compound & symmetry & functional & result & lab value \\
\hline
ScZr2InC & P4/mmm & r²SCAN & energy above the convex hull 20 meV/atom; E_coh 5.79 eV atom⁻¹; density of states at the Fermi energy 0.46 per eV per atom; bare electronic specific heat coefficient γ 5.40 mJ/(mol K²); density ρ 6.22 g cm⁻³ & - \\
Sc3FeIn3Ge2 & P-62m & PBEsol+DMFT & coefficient of the T-linear term in the electronic heat capacity 8.424 mJ/(mol K²) & - \\
Sn4As3 & R-3m & PBEsol+SOC & superconducting energy gap 0.084 meV; London penetration length 44 nm; coherence length ξ 1600 nm; phonon-enhanced Sommerfeld coefficient 7.4 mJ/(K² mol of formula units); D(EF) including both spins 0.31 per eV per atom; plasma energy ħω_p 5.4 eV & Sommerfeld coefficient = 6.657 mJ/(mol K²) (in a structure assigned to a non-centrosymmetric group, from 0.37 to 2 K, by heat capacity, on a single crystal) \\
MnSbF2 & R-3m & r2SCAN+U+rVV10 & energy above the convex hull 315 meV/atom; density of states at the Fermi energy 0.22 per eV per atom; bare electronic specific heat coefficient γ 2.12 mJ/(mol K²); density ρ 4.49 g cm⁻³; E_form (SOC) -1.897 eV atom⁻¹ & - \\